Simulation summary

We ran DD-r²SCANH with spin-orbit coupling on spinel ZnGa2O4 [#227] and found that its calculated E_gap is 5.62 eV. When an isolated sheet of Bi2BrI3Cl2 is calculated with HSE06@PBE, the calculated E_gap is 3.56 eV. We ran DFT-PBEsol on Zr2HfC3 [#139] and found that its calculated E_gap is 0.00 eV. When RbHgCl3 [#123] is calculated with DFT-HSE06, the calculated E_gap is 2.65 eV. When KSmSe2 [#166] is calculated with r²SCAN+rVV10 (remark: 4f levels left out), the calculated E_gap is 2.18 eV. We ran G0W0 with spin-orbit coupling on PbF2 [#189] and found that its calculated E_gap is 5.08 eV. When PbF2 (Fm-3m) is measured, the band gap is 5.84 eV (298 K, reflectance). We ran DFT-HSE06 on LuMg4O4N [#139] and found that its calculated E_gap is 1.88 eV. We ran DFT-HSE06 on HgCdV4O12 [#2] and found that its calculated E_gap is 3.20 eV. When NaBr [Fm-3m] (on the lattice of AgBr) is calculated with HSE06@PBE, the calculated E_gap is 5.81 eV. In experiments on unstrained NaBr (NaCl structure, Fm-3m), the band gap is 7.5 eV. When Rb6Hg3Ge4O12 [#1] is calculated with DFT-HSE06, the calculated E_gap is 3.35 eV. We ran MS2 on Nb and found that its calculated E_gap is 0.00 eV. As measured, it has a band gap of 0 eV (a metal, no gap). We ran HSE06@PBE on ordered Cs0.25K0.75I [#221] and found that its calculated E_gap is 4.70 eV. When LuScS3 [#161] is calculated with DD-r²SCANH with spin-orbit coupling, the calculated E_gap is 3.20 eV. We ran DFT-r2SCAN on LuB [#225] and found that its calculated E_gap is 0.00 eV. When delafossite CuRhO2 [R-3m] is calculated with PW91, the calculated E_gap is 0.73 eV. In experiments on CuRhO2 (R-3m), the optical gap is 1.9 eV (roughly, at an unstated temperature, by diffuse reflectance, on a powder). When colquiriite-type LiSrAlF6 is calculated with TASK, the calculated E_gap is 11.50 eV. When it is measured, the optical gap is 10.4 eV (optical absorption edge). When hexagonal Laves phase Mg2Ir3Si is calculated with DFT-r2SCAN, the calculated E_gap is 0.00 eV. We ran DFT-HSE06 on Cs3TlCl4 [#221] and found that its calculated E_gap is 4.84 eV. We ran DFT-HSE06 on TlAcTe2 [#166] and found that its calculated E_gap is 1.71 eV. When ordered KBr0.25Cl0.75 [#221] is calculated with DFT-HSE06, the calculated E_gap is 6.16 eV. When IrPS [P213] is calculated with DFT-HSE06, the calculated E_gap is 2.71 eV. When Ca2SbO3(OH)3 [#8] is calculated with DFT-HSE06, the calculated E_gap is 5.13 eV. When LiBiSe2 [#164] is calculated with HSEsol, the calculated E_gap is 1.51 eV. When TiSiC2 [#115] is calculated with GW (G0W0@PBEsol), the calculated E_gap is 1.11 eV.